{"compound": "Gd2InGe2", "space_group": "P4/mbm", "method": "DFT-r2SCAN", "energy above the ground-state hull [meV per atom]": 0.0, "cohesive energy (E_coh) [eV/atom]": 4.42, "density of states at the Fermi level [per eV per atom]": 0.50, "bare Sommerfeld coefficient [mJ/(mol K²)]": 5.90, "density [g/cm³]": 8.18}
{"compound": "La3Co3Ga", "space_group": "Cmcm", "method": "DFT-r2SCAN", "energy above the ground-state hull [meV per atom]": 87, "cohesive energy (E_coh) [eV/atom]": 4.27, "density of states at the Fermi level [per eV per atom]": 0.61, "bare Sommerfeld coefficient [mJ/(mol K²)]": 10.08, "density [g/cm³]": 7.19}
{"compound": "Ag3Sb", "space_group": "Pmmn", "method": "DFT-r2SCAN", "energy above the ground-state hull [meV per atom]": 44, "cohesive energy (E_coh) [eV/atom]": 2.74, "density of states at the Fermi level [per eV per atom]": 0.20, "bare Sommerfeld coefficient [mJ/(mol K²)]": 1.88, "density [g/cm³]": 9.50, "formation energy with SOC [eV/atom]": 0.046, "experiment": "formation enthalpy = 1.13 kJ/mol (powder, EMF of galvanic cells); Ag3Sb (phase not stated): density = 9.88 g/cm³"}
{"compound": "BaVN3", "space_group": "Cmcm", "method": "DFT-r2SCAN", "energy above the ground-state hull [meV per atom]": 65, "cohesive energy (E_coh) [eV/atom]": 5.21, "density of states at the Fermi level [per eV per atom]": 0.12, "bare Sommerfeld coefficient [mJ/(mol K²)]": 1.45, "density [g/cm³]": 4.90}
{"compound": "GdNiCuSi2", "space_group": "I-4m2", "method": "DFT-r2SCAN", "energy above the ground-state hull [meV per atom]": 6, "cohesive energy (E_coh) [eV/atom]": 5.10, "density of states at the Fermi level [per eV per atom]": 0.34, "bare Sommerfeld coefficient [mJ/(mol K²)]": 4.00, "density [g/cm³]": 7.26}
{"compound": "Fe2Pd5Cu", "space_group": "I4/mmm", "method": "DFT-r2SCAN", "energy above the ground-state hull [meV per atom]": 21, "cohesive energy (E_coh) [eV/atom]": 4.36, "density of states at the Fermi level [per eV per atom]": 0.33, "bare Sommerfeld coefficient [mJ/(mol K²)]": 6.24, "density [g/cm³]": 10.49}
{"compound": "Eu2Os3B5", "space_group": "C2", "method": "DFT-r2SCAN", "energy above the ground-state hull [meV per atom]": 0.0, "cohesive energy (E_coh) [eV/atom]": 6.44, "density of states at the Fermi level [per eV per atom]": 0.57, "bare Sommerfeld coefficient [mJ/(mol K²)]": 13.5, "density [g/cm³]": 10.81, "formation energy with SOC [eV/atom]": -0.466}
{"compound": "B1 niobium carbide (NbC)", "method": "DFT-r2SCAN", "energy above the ground-state hull [meV per atom]": 7, "cohesive energy (E_coh) [eV/atom]": 7.66, "density of states at the Fermi level [per eV per atom]": 0.35, "bare Sommerfeld coefficient [mJ/(mol K²)]": 1.66, "density [g/cm³]": 7.74, "experiment": "cohesive energy = 8.25 eV per atom (NaCl type), Sommerfeld coefficient = 2.84 mJ/(mol K²) (nearly stoichiometric composition), density = 7.82 g/cm³ (cubic, 298 K)"}
{"compound": "Ca3MnN4", "space_group": "Pnma", "method": "DFT-r2SCAN", "energy above the ground-state hull [meV per atom]": 31, "cohesive energy (E_coh) [eV/atom]": 4.51, "density of states at the Fermi level [per eV per atom]": 0.27, "bare Sommerfeld coefficient [mJ/(mol K²)]": 5.04, "density [g/cm³]": 3.59}
{"compound": "Ti2NbBi", "space_group": "P4/mmm", "method": "DFT-r2SCAN", "energy above the ground-state hull [meV per atom]": 19, "cohesive energy (E_coh) [eV/atom]": 4.69, "density of states at the Fermi level [per eV per atom]": 0.74, "bare Sommerfeld coefficient [mJ/(mol K²)]": 7.00, "density [g/cm³]": 8.72, "formation energy with SOC [eV/atom]": -0.141}
{"compound": "Y2Ni4AuGe3", "space_group": "P-4m2", "method": "DFT-r2SCAN", "energy above the ground-state hull [meV per atom]": 79, "cohesive energy (E_coh) [eV/atom]": 4.80, "density of states at the Fermi level [per eV per atom]": 0.65, "bare Sommerfeld coefficient [mJ/(mol K²)]": 15.4, "density [g/cm³]": 8.47, "formation energy with SOC [eV/atom]": -0.618}
{"compound": "Na2CuZnF8", "space_group": "Cmmm", "method": "DFT-r2SCAN", "energy above the ground-state hull [meV per atom]": 48, "cohesive energy (E_coh) [eV/atom]": 3.41, "density of states at the Fermi level [per eV per atom]": 0.40, "bare Sommerfeld coefficient [mJ/(mol K²)]": 11.2, "density [g/cm³]": 3.63}
{"compound": "Sr4LaAg5", "space_group": "P4/mmm", "method": "DFT-r2SCAN", "energy above the ground-state hull [meV per atom]": 47, "cohesive energy (E_coh) [eV/atom]": 2.78, "density of states at the Fermi level [per eV per atom]": 0.88, "bare Sommerfeld coefficient [mJ/(mol K²)]": 20.7, "density [g/cm³]": 5.84}
{"compound": "MgPdAl", "space_group": "Pnma", "method": "DFT-r2SCAN", "energy above the ground-state hull [meV per atom]": 24, "cohesive energy (E_coh) [eV/atom]": 3.78, "density of states at the Fermi level [per eV per atom]": 0.32, "bare Sommerfeld coefficient [mJ/(mol K²)]": 2.25, "density [g/cm³]": 5.25}
{"compound": "Td-molybdenum ditelluride (MoTe2)", "method": "r²SCAN+rVV10", "energy above the ground-state hull [meV per atom]": 15, "cohesive energy (E_coh) [eV/atom]": 3.96, "density of states at the Fermi level [per eV per atom]": 0.22, "bare Sommerfeld coefficient [mJ/(mol K²)]": 1.53, "density [g/cm³]": 7.46, "formation energy with SOC [eV/atom]": -0.287, "experiment": "MoTe2 (P21/m): formation enthalpy = -84 kJ/mol (powder, 298.15 K, quoted from O'Hare and Hope); MoTe2 (P63/mmc): cohesive energy = 4.05 eV per atom (heats of formation); MoTe2 (hexagonal, P63/mmc): density = 7.7 g/cm³ (298 K)"}
{"compound": "Mg2Rh3Ge", "space_group": "P-3m1", "method": "DFT-r2SCAN", "energy above the ground-state hull [meV per atom]": 0.0, "cohesive energy (E_coh) [eV/atom]": 4.60, "density of states at the Fermi level [per eV per atom]": 0.22, "bare Sommerfeld coefficient [mJ/(mol K²)]": 3.12, "density [g/cm³]": 8.47}